Simulation summary

crystal  symmetry  theory  result  experiment
SrAg₅  P6/mmm  r²SCAN  volume 22 Å³/atom  volume 21.29 Å³/atom (diffraction)
CsNiP  Cmcm  r2SCAN+rVV10  theoretical density 4.16 g cm⁻³; signed distance to the hull of all other phases (positive above) 68 meV/atom; cohesive energy 3.54 eV/atom; total density of states (TDOS) at EF 0.35 per eV per atom  -
Ca₂C₃  Pnnm  r²SCAN  volume 17 Å³/atom  -
FeBe₅  F4̄3m  PBE  theoretical density 3.39 g cm⁻³; signed distance to the hull of all other phases (positive above) 50 meV/atom; cohesive energy 4.02 eV/atom; total density of states (TDOS) at EF 0.57 per eV per atom  FeBe5 (phase not stated): density 3.289 g/cm³ (X-ray density)
NaTaN2  R-3m  r²SCAN  formation energy -1.1 eV/atom  -
BaWON₂  Amm2  HSE06  calculated lowest direct bandgap 3.52 eV  -
vacancy-ordered double perovskite Rb2PbCl6  Fm-3m  PBE  theoretical density 3.33 g cm⁻³; signed distance to the hull of all other phases (positive above) -8 meV/atom; cohesive energy 2.80 eV/atom  -
MgGeN2  P3m1  r2SCAN+D3(BJ)  volume 12 Å³/atom  -